| Crystal | Symmetry | Case | experimental value | Theory | Remark | Result |
|---|---|---|---|---|---|---|
| MnPO3F·2H2O | P-1 | - | - | r²SCAN+U+rVV10 | - | in-plane me* 0.49 m₀; electron density-of-states effective mass 0.49 m₀; effective density of states in the conduction band at 300 K 8.6e+18 per cm³; separation between the lowest conduction band and the next one of the same spin 0.95 eV; hole mass 11 m₀; mh* (∥ layers) 19 m₀ |
| Pb3CdSe3Te | R3m | - | - | DFT-LDA | - | formation energy -0.3 eV per atom |
| Au2NiMg | P4/mmm | - | - | r2SCAN meta-GGA | - | average Bader charge of Mg 1.63 e; average Bader charge of Ni 0.03 e; average Bader charge of Au -0.83 e |
| GdNaK2F6 | Fm-3m | - | - | r2SCAN meta-GGA | - | average volume per atom 17 Å³/atom |
| CoLa2Si3 | Fmmm | - | - | r2SCAN meta-GGA | - | average volume per atom 21 Å³/atom |
| Sc3Y2S6 | C2/m | - | - | r2SCAN meta-GGA | metallic, and in good metals electrons carry most of the heat | B/G 1.53; P-wave velocity VP 6.49 km/s; transverse elastic wave velocity vt 3.84 km/s; mean sound speed 4.25 km/s; Debye temperature TD 461 K; minimal lattice thermal conductivity (k_min) 1.0 W m-1 K-1 |
| Sc6C2ON2 | C2/m | - | - | r2SCAN meta-GGA | - | solar-weighted absorptance of an optically thick sample 65 %; luminous transmittance of a 10 nm thick film 44 %; width of the energy range where the principal components of Re ε differ in sign 0.00 eV; average interband contribution to Im(ε) in the 800–2500 nm range 8.7 |
| InAu2Ca3 | P4/mmm | - | - | r2SCAN meta-GGA | - | average Bader charge of Ca 1.36 e; average Bader charge of Au -1.44 e; average Bader charge of In -1.21 e |
| CsThCuPo3 | P21/m | (100) surface | - | r²SCAN+rVV10 | - | surface ionization potential 2.8 eV |
| SnAu4Mg | F-43m | - | - | MACE-MPA-0 (machine-learned potential) | - | polycrystalline longitudinal elastic wave velocity vl 2.769 km/s; aggregate shear-wave velocity VS 0.819 km/s; θD from the mean sound velocity 101.2 K |
| Hf2ON2 | P1 | - | - | r2SCAN meta-GGA | - | hole effective mass at 4° from the normal to the ab plane 1.1 m₀; hole effective mass at 6° from the b axis 1.4 m₀; hole effective mass at 5° from the a axis 5.7 m₀ |
| MgSrSi2 | Pnma | - | - | r2SCAN meta-GGA | - | average Bader charge of Sr 1.31 e; average Bader charge of Mg 1.52 e; average Bader charge of Si -1.42 e |
| TaTlOBr2Cl2 | C2 | - | - | r²SCAN+rVV10 shifted to the HSE06 gap | - | refractive index along the b axis at 589 nm 2.26; 589 nm refractive index along an indicatrix axis inclined at 33° to a 2.27; 589 nm refractive index for polarization 17° off the c-axis 2.48 |
| Co2Cu2In3Sb3 | P3m1 | - | - | PET-OMat-S (machine-learned potential) | - | compression modulus 73 GPa |
| Ru2TaZr | P4/mmm | - | - | r2SCAN meta-GGA | - | DOS at the Fermi level (SOC included) 0.66 per eV per atom; cohesive energy Ec including the spin-orbit interaction 6.86 eV per atom |
| gamma′-trinickel aluminide | - | - | shear modulus 77 GPa (γ', polycrystalline average), Young's modulus 200 GPa, Poisson's ratio 0.305 (cubic L12, ceramic, 300 K), C11 224.3 GPa (cubic, single crystal), C12 149 GPa | GGA-PBE | - | G_iso 87.8 GPa; polycrystalline elastic modulus E 227 GPa; isotropic Poisson's ratio 0.293; elastic stiffness constant C11 246 GPa; elastic stiffness constant C12 150 GPa; elastic stiffness constant C13 150 GPa |